Calculated properties

## CsRaSb (Pnma)
r2SCAN+rVV10 results
calculated band gap Eg: 1.31 eV

## GeSiC2 (P-6m2)
r2SCAN+rVV10 results
calculated band gap Eg: 1.72 eV

## CuHgSI (Pmc2_1)
r2SCAN+D4 results
calculated band gap Eg: 0.78 eV

## lithium calcium germanate (Li2CaGeO4) (I-42m)
HSE06 results
calculated band gap Eg: 6.21 eV

## LiHgSbS3 (Cc)
HSE06 results
calculated band gap Eg: 2.18 eV

## AgAuIr2O4 (R-3m)
vdW-DF3-opt2 results
calculated band gap Eg: 0.47 eV

## BaAgP (P-6m2)
r²SCAN results
calculated band gap Eg: 0.35 eV

## aluminum(III) oxide (Al2O3) (R3m), -3% (0001) biaxial strain, out-of-plane dimension fixed
PBE0@PBE results
calculated band gap Eg: 7.11 eV
experiment: unstrained Al2O3 (R-3c): band gap 8.8 eV

## AlSeBr (P3m1)
r2SCAN+D4 results
calculated band gap Eg: 3.21 eV

## HgInAsSe (P-4m2)
PBE results
calculated band gap Eg: 0.00 eV

## BaAuTlPb2 (I4mm)
r²SCAN results
calculated band gap Eg: 0.00 eV

## K2ZrSnS4 (P2/c)
HSE06 results
calculated band gap Eg: 1.74 eV